Calculated properties

La5Ni6In11(100) slab [Cmmm, #65], terminated by In over 2 La by DFT (r2SCAN) -> outward shift δz of outer In atoms with respect to mid-slab -0.26 Å
Ac3Al2VO9 [P-3m1, #164] by r2SCAN+U -> hole effective mass in the ab plane 6.5 m0, effective mass of holes in the c direction 10 m0
P-3m1 Zr5Te6(10-10) on R-3m GaGeTe(0001) by r2SCAN+rVV10 -> minimum interfacial distance 3.93 Å, interface dipole (ID) -0.0120 eV
Y2ScSi2 [P4/mbm, #127] by DFT (r2SCAN) -> Drude plasma frequency 2.32 eV, rms Fermi velocity ⟨v_F²⟩^(1/2) 2.95 ×10⁵ m/s, product of resistivity and mean free path 29.4 ×10⁻¹⁶ Ω m², smallest principal plasma frequency 2.12 eV, maximum Drude plasma frequency 2.41 eV, ρλ product along the best axis 27.2 ×10⁻¹⁶ Ω m²
Cu2SnBr6 [R-3, #148] by HSE06+D3 -> minimum optical phonon frequency ω_min at the Γ point (imaginary modes negative) 42.84 cm-1
SiO2 [P61] by DFT (r2SCAN) -> bulk modulus 24 GPa; vs lab value: SiO2 (amorphous, fused silica): bulk modulus 36.6 GPa
Mg3(BO3)2 [Pnnm] by r2SCAN+D3 -> volume per atom 9.2 Å³/atom; vs lab value: volume 9.29 Å³/atom (diffraction)
CrFe2Rh [I4/mmm, #139] by DFT (r2SCAN) -> magnetic moment per atom 0.70 μB per atom
Li4AgI5 [R3m, #160] by PET-OMat-S (machine-learned potential) -> ΔHf -1.15 eV per atom
VFeRuAl [F-43m], electrons by HSE06 + SOC -> S at carrier concentration 1e+18 cm⁻³ and T = 900 K -286 uV/K, S at carrier concentration 1e+19 cm⁻³ and T = 900 K -405 uV/K, S at carrier concentration 1e+20 cm⁻³ and T = 900 K -229 uV/K, S at carrier concentration 1e+21 cm⁻³ and T = 900 K -86 uV/K
amorphous GeAsTeSe (atomic ratio Ge:As:Te:Se = 15:22:19:44) by DFT (r2SCAN) (remark: a learned potential made the glass) -> DC dielectric constant 12.070
CaPtNpO6 [P-31c, #163] by DFT (r2SCAN) -> hole effective mass in the ab plane 2.6 m0, effective mass of holes in the c direction 2.8 m0
PbF2 [Fm-3m, #225] by DFT (r2SCAN) -> avg. Bader charge (Pb) 1.62 e, avg. Bader charge (F) -0.81 e
Ag3SbO4 [P4_122, #91], holes by r2SCAN + SOC (remark: The undoped crystal's own electrons and holes change the coefficient by 10 μV/K or more up to 10¹⁹ per cm³ at 300 K, up to 10²⁰ at 600 K and up to 10²¹ at 900 K, and the second set's often at heavier doping and lower temperature too. Those values, of which some even have their sign reversed, hang on the gap, and on giving electrons and holes the same relaxation time. r2SCAN usually makes a gap too narrow. HSE06 gives these bands a gap of 1.04 eV) -> S at carrier concentration 1e+18 cm⁻³ and T = 600 K -190 uV/K, S at carrier concentration 1e+19 cm⁻³ and T = 600 K -147 uV/K, S at carrier concentration 1e+20 cm⁻³ and T = 600 K 259 uV/K, S at carrier concentration 1e+21 cm⁻³ and T = 600 K 164 uV/K
Ag2WS4 [I-42m, #121] by r2SCAN+rVV10 -> CBM effective mass 2.00 m0
Rb3Ni2PaO6 [C2/m, #12] by r2SCAN+U -> modulus of rigidity (G) 44.4 GPa, Young's modulus of elasticity 115 GPa, Poisson ratio 0.30, volumetric mass density 6.52 g cm⁻³, bulk modulus under hydrostatic loading 94.5 GPa, A^U 0.38
PdVO4 [I4_1md, #109] by DFT (r2SCAN) (remark: without LO-TO splitting) -> ω_max(Γ) 718 cm-1
Ni6GaAs [P4/mmm, #123] by DFT (r2SCAN) -> orbital-resolved DOS at EF for Ni 3d (eV⁻¹ per Ni atom) 0.69, orbital-resolved DOS at EF for Ga 4s (eV⁻¹ per Ga atom) 0.011, orbital-resolved DOS at EF for Ga 4p (eV⁻¹ per Ga atom) 0.056, orbital-resolved DOS at EF for As 4s (eV⁻¹ per As atom) 0.001, orbital-resolved DOS at EF for As 4p (eV⁻¹ per As atom) 0.13
Ca2FeBiO6 [C2/m] by LAK (remark: not the ground state) -> calculated Eg 0.16 eV
ZnIn3S4 [R-3m, #166] by DFT (r2SCAN) -> ΔHf -0.70 eV per atom
Y3WAl3Ge2 [P-62m, #189] by DFT (r2SCAN) -> volume per atom 20.4 Å³/atom
Pa2H2Te3 [Immm] by DFT (r2SCAN) -> NN Pa–H separation 2.19 Å, NN H–Te separation 2.94 Å, NN Pa–Te separation 3.14 Å
film of TaSb2(10-1) (C2/m) on ZrO2(111) (Fm-3m) by r2SCAN+rVV10 -> minimum interfacial distance 2.20 Å, interface dipole (ID) 0.63 eV
NaLaTe2 [R-3m, #166] by DFT (r2SCAN) -> magnetic moment per atom 0.00 μB per atom
Sr2NbO4 [I4/mmm] by r2SCAN+DMFT at 600 K -> magnetic-ion share of the DMFT DOS at the gap edge where that share is smaller (0 if gapless or if a wide band sets the gap) 0.00 %
ZrRh3B [Pm-3m, #221], electrons in the conduction band by r2SCAN + SOC (remark: The undoped crystal's own electrons and holes change the coefficient by 10 μV/K or more up to 10²⁰ per cm³ at 300 K, up to 10²⁰ at 600 K and up to 10²⁰ at 900 K, and the second set's often at heavier doping and lower temperature too. Those values, of which some even have their sign reversed, hang on the overlap, and on giving electrons and holes the same relaxation time. r2SCAN can close a real gap. HSE06 gives these bands no gap) -> (PF/τ)_max (300 K) 2.5 ×10¹⁰ W/(m K² s), (PF/τ)_max (600 K) 11 ×10¹⁰ W/(m K² s), (PF/τ)_max (900 K) 22 ×10¹⁰ W/(m K² s)
Cs9In5Si7O26 [P1] by r2SCANh -> ΔHf -2.39 eV per atom
Ga0.625V0.375N [P63mc], random alloy by DFT (r2SCAN) -> mean abs. μ_spin in V spheres 1.39 μB
AgSbTe [Pnma, #62] by DFT-LDA -> DOS within ~0.4 eV of EF 0.157 states/eV per atom
film of YbHg(111) (Pm-3m) on BaMg2P2(0001) (P-3m1) by r2SCAN+rVV10 -> minimum interfacial distance 2.73 Å, interface dipole (ID) 0.87 eV
Cu2NbAs2 [P-3m1, #164] by hybrid DFT (HSE06) -> ΔHf -0.18 eV per atom
HP3-SiS2, Si-site vacancy by r2SCAN with HSE06 band edges (remark: further charges may be stable) -> (0/+2) charge transition level above the VBM 0.98 eV, (0/+2) charge transition level below the CBM 3.22 eV, (-1/0) charge transition level above the VBM 2.62 eV, (-1/0) charge transition level below the CBM 1.58 eV, (-2/-1) charge transition level above the VBM 2.70 eV, (-2/-1) charge transition level below the CBM 1.50 eV